DFT results

cubic iron monosilicide (FeSi) (Pm-3m, No. 221) was studied in PBEsol, where its mean linear expansion coefficient α at 300 K equals 8.990 10⁻⁶/K, its Grüneisen parameter at 300 K equals 2.048, its Cp (300 K) equals 42.88 J/(mol K) and its entropy at 298.15 K equals 38.82 J/(mol K). Experiment gives FeSi (P213) a linear thermal expansion coefficient of 12.7 10⁻⁶/K (293 to 1343 K), a heat capacity of 11.4 cal/(mol K) (298 K) and a standard entropy of 11 cal/(mol K) (298 K).
rhombohedral perovskite BiAlO3 was studied in PET-OMAD-S (machine-learned potential), where its mean linear expansion coefficient α at 300 K equals 5.860 10⁻⁶/K, its Grüneisen parameter at 300 K equals 0.809, its Cp (300 K) equals 97.00 J/(mol K) and its entropy at 298.15 K equals 102.25 J/(mol K).
CsCl-type cesium iodide (CsI) (Pm-3m, No. 221) (pressure: 0.5 GPa) was studied in r2SCAN, where its mean linear expansion coefficient α at 300 K equals 38.45 10⁻⁶/K, its Grüneisen parameter at 300 K equals 1.958, its Cp (300 K) equals 52.96 J/(mol K) and its entropy at 298.15 K equals 119.74 J/(mol K). In the lab, CsI (CsCl structure, Pm-3m) at ambient pressure shows a Grüneisen parameter of 2 (298 K, thermal expansion data). In the lab, CsI (CsCl type, Pm-3m) at ambient pressure shows a heat capacity of 52.8 J/(mol K). In the lab, CsI (Pm-3m) at ambient pressure shows a linear thermal expansion coefficient of 50 10⁻⁶/K (298 to 323 K) and a standard entropy of 123.1 J/(mol K) (298.15 K, evaluated compilation).
Within PET-OMAD-S (machine-learned potential), rock-salt SnAs (Fm-3m) is found to have a mean linear expansion coefficient α at 300 K of 18.54 10⁻⁶/K, a Grüneisen parameter at 300 K of 2.215, a Cp (300 K) of 50.56 J/(mol K) and an entropy at 298.15 K of 88.02 J/(mol K).
Within r2SCAN, B2 CoGa (Pm-3m, No. 221) (pressure: 6 GPa) is found to have a mean linear expansion coefficient α at 300 K of 9.742 10⁻⁶/K, a Grüneisen parameter at 300 K of 1.948, a Cp (300 K) of 47.14 J/(mol K) and an entropy at 298.15 K of 54.38 J/(mol K).
Mg4TeSe3 (P-43m) was studied in r2SCAN, where its mean linear expansion coefficient α at 300 K equals 5.922 10⁻⁶/K, its Grüneisen parameter at 300 K equals 0.606, its Cp (300 K) equals 185.12 J/(mol K) and its entropy at 298.15 K equals 267.60 J/(mol K).
Within PBEsol, cubic YSc3S4 (Pm-3m, No. 221) is found to have a mean linear expansion coefficient α at 300 K of 12.68 10⁻⁶/K, a Grüneisen parameter at 300 K of 1.939, a Cp (300 K) of 187.20 J/(mol K) and an entropy at 298.15 K of 222.56 J/(mol K).
Within PBEsol, rhombohedral magnesium sulphide (MgS) (R3m, No. 160) is found to have a mean linear expansion coefficient α at 300 K of 4.915 10⁻⁶/K, a Grüneisen parameter at 300 K of 0.531, a Cp (300 K) of 43.96 J/(mol K) and an entropy at 298.15 K of 51.08 J/(mol K). Experiment gives MgS (Fm-3m) a standard entropy of 50 J/(mol K) (298 K). Experiment gives MgS (cubic, Fm-3m) a linear thermal expansion coefficient of 14.6 10⁻⁶/K. Experiment gives MgS (niningerite, Fm-3m) a heat capacity of 45.564 J/(mol K) (298 K).
tetragonal calcium selenate (CaSeO4) (I4_1/a, No. 88) was studied in PET-OMAD-S (machine-learned potential), where its mean linear expansion coefficient α at 300 K equals 14.25 10⁻⁶/K, its Grüneisen parameter at 300 K equals 1.391, its Cp (300 K) equals 113.16 J/(mol K) and its entropy at 298.15 K equals 114.00 J/(mol K).
trigonal HfTi2Ir9 (P-3m1, No. 164) was studied in PBEsol, where its mean linear expansion coefficient α at 300 K equals 6.560 10⁻⁶/K, its Grüneisen parameter at 300 K equals 2.277, its Cp (300 K) equals 294.1 J/(mol K) and its entropy at 298.15 K equals 406.7 J/(mol K).
rocksalt tin monotelluride (SnTe) was studied in LDA, where its mean linear expansion coefficient α at 300 K equals 17.39 10⁻⁶/K, its Grüneisen parameter at 300 K equals 2.039, its Cp (300 K) equals 50.74 J/(mol K) and its entropy at 298.15 K equals 98.86 J/(mol K). As measured, it has a linear thermal expansion coefficient of 21.3 10⁻⁶/K (298 K), a heat capacity of 51.5 J/(mol K) (298.15 K) and a standard entropy of 101 J/(mol K) (298 K).
rocksalt yttrium monophosphide (YP) (Fm-3m, No. 225) was studied in LDA, where its mean linear expansion coefficient α at 300 K equals 8.498 10⁻⁶/K, its Grüneisen parameter at 300 K equals 1.407, its Cp (300 K) equals 45.72 J/(mol K) and its entropy at 298.15 K equals 53.72 J/(mol K).